First-principles data

crystal & space group & case & functional & remark & result & expt. \\
\hline
Ti$_{2}$NbCN$_{2}$ & I4mm & in the unit cell of Zr$_{2}$NbCN$_{2}$ & r²SCAN & - & ⟨d$_{NN}$⟩ 2.165 Å; average Ti-site bond length (6 nearest neighbors) 2.280 Å & - \\
K3OI & Pm-3m & at 4 GPa & PBEsol+D3(BJ) & - & hole effective mass m$_{h}$* harmonically averaged over directions 1.071 m_e & - \\
C4O2N4S2 & C2/m & - & r2SCAN+D4 & - & ρ 1.99 g/cm3; formation energy with respect to competing phases 371 meV/atom & - \\
ZnAl2O4 spinel & Fd-3m & +0.8% uniaxial strain along [001] & PBEsol & without LO-TO splitting & maximum zone-center phonon frequency (no LO-TO splitting) 752 cm-1 & unstrained ZnAl2O4 (Fd-3m): highest zone-centre phonon = 758 cm⁻¹ (single crystal, Raman) \\